{"formula": "In₂Au₃PdCa₂", "sg": "P3m1, trigonal", "case": "+2% (0001) biaxial strain", "xc": "rev-vdW-DF2", "N(E) within ~0.2 eV of E_F [states/eV per atom]": 0.475}
{"formula": "CuSrS₂", "sg": "P4/mmm, tetragonal", "xc": "GGA-PBEsol", "N(E) within ~0.2 eV of E_F [states/eV per atom]": 0.283, "average v_F [10⁵ m/s]": 6.762}
{"formula": "GaV₃C", "sg": "Cmcm, orthorhombic", "case": "pressure: 1.5 GPa", "xc": "optB88-vdW", "N(E) within ~0.2 eV of E_F [states/eV per atom]": 0.625}
{"formula": "TaCo₂Si₃", "sg": "P-4m2, tetragonal", "xc": "optB86b-vdW", "N(E) within ~0.2 eV of E_F [states/eV per atom]": 0.415}
{"formula": "Al₃PtTi₂", "sg": "R-3m, rhombohedral", "xc": "LDA", "N(E) within ~0.2 eV of E_F [states/eV per atom]": 0.980}
{"formula": "MoPt", "sg": "P4/mmm", "xc": "HISS", "N(E) within ~0.2 eV of E_F [states/eV per atom]": 0.557, "average v_F [10⁵ m/s]": 5.837}
{"formula": "Lu₃CAs", "sg": "Cmcm, orthorhombic", "case": "at the lattice parameters of Sc₃CAs", "xc": "HSE", "N(E) within ~0.2 eV of E_F [states/eV per atom]": 0.428}
{"formula": "L12 Pd₃Fe", "sg": "Pm-3m, cubic", "case": "-1.6% [110] uniaxial strain", "xc": "PBEsol+SOC", "N(E) within ~0.2 eV of E_F [states/eV per atom]": 0.904, "maximum local spin moment [μB]": 3.239, "maximum absolute local orbital moment [μB]": 0.075, "observed": "unstrained Pd3Fe (ordered AuCu3 type, Pm-3m): ordered moment = 2.73 μB (for Fe)"}
{"formula": "TiGe", "sg": "P6₃/mmc, hexagonal", "xc": "vdW-DF-C09", "N(E) within ~0.2 eV of E_F [states/eV per atom]": 0.528, "average v_F [10⁵ m/s]": 3.224}
{"formula": "CrMgCl₆", "sg": "R-3, rhombohedral", "xc": "GGA-PBEsol", "N(E) within ~0.2 eV of E_F [states/eV per atom]": 0.524, "spin polarization ratio near the Fermi energy [%]": 99.92, "G_VRH [GPa]": 21.70, "Young's modulus E in the Hill approximation [GPa]": 53.45, "C11 [GPa]": 57.11, "C12 [GPa]": 13.77}
{"formula": "CsF₂", "case": "slab cut parallel to the (001) plane, roughly 11 Å in thickness, outermost F sites occupied by Cl", "xc": "v2-sregTM", "remark": "doubtful: the average over energy may be far from the value at the Fermi level itself, and can even change the other way", "N(E) within ~0.2 eV of E_F [states/eV per atom]": 1.719}
{"formula": "Mo₃W₂Ta", "sg": "P4/mmm, tetragonal", "xc": "WC", "N(E) within ~0.2 eV of E_F [states/eV per atom]": 0.493}
{"formula": "Sr2Zn2InGa5", "sg": "C2", "xc": "GAM", "N(E) within ~0.2 eV of E_F [states/eV per atom]": 0.310}
{"formula": "TiSn₂Se₄Te₂", "sg": "C2/m, monoclinic", "xc": "vdW-DF3-opt2", "remark": "doubtful: this method may have relaxed the cell to another structure than the given one", "N(E) within ~0.2 eV of E_F [states/eV per atom]": 0.387}
{"formula": "SnRu₂Mg₂(100) surface", "sg": "P4/mbm, tetragonal", "case": "thickness t = 6.6 Å", "xc": "SG4", "N(E) within ~0.2 eV of E_F [states/eV per atom]": 1.010}
{"formula": "Ni₂Mo₂Ge₃Si", "sg": "Pm, monoclinic", "xc": "GGA-PBEsol", "N(E) within ~0.2 eV of E_F [states/eV per atom]": 0.610}
{"formula": "HfNb2Pt", "sg": "P42/mmc", "xc": "MS1", "N(E) within ~0.2 eV of E_F [states/eV per atom]": 0.671}
{"formula": "AlRuTi", "sg": "Cmcm, orthorhombic", "xc": "vdW-DF2", "N(E) within ~0.2 eV of E_F [states/eV per atom]": 0.653}
{"formula": "Re₂TaTi", "sg": "Pmmm, orthorhombic", "xc": "r2SCAN+SOC", "N(E) within ~0.2 eV of E_F [states/eV per atom]": 0.471, "average v_F [10⁵ m/s]": 5.812}
{"formula": "AlScYAg", "sg": "F-43m, cubic", "case": "at the lattice parameters of MgYScAl", "xc": "GGA-PBEsol", "N(E) within ~0.2 eV of E_F [states/eV per atom]": 0.868, "average v_F [10⁵ m/s]": 2.650, "direction-averaged Drude plasma frequency [eV]": 2.987, "direction-averaged ρλ [10⁻¹⁶ Ω m²]": 17.90}
{"formula": "IrRu₄Ti₃", "sg": "R-3m, rhombohedral", "xc": "r²SCAN", "N(E) within ~0.2 eV of E_F [states/eV per atom]": 0.733}
{"formula": "MoNb₂TaP₄", "sg": "P3m1, trigonal", "case": "at the lattice parameters of TaW₂MoP₄", "xc": "r²SCAN", "N(E) within ~0.2 eV of E_F [states/eV per atom]": 0.300}
{"formula": "La₂SbO₂(101) surface", "sg": "I4/mmm, tetragonal", "case": "thickness t = 11.5 Å", "xc": "r²SCAN", "N(E) within ~0.2 eV of E_F [states/eV per atom]": 0.099}
{"formula": "Ni3Si", "sg": "Pm-3m", "xc": "r²SCAN", "N(E) within ~0.2 eV of E_F [states/eV per atom]": 0.546, "average v_F [10⁵ m/s]": 1.582}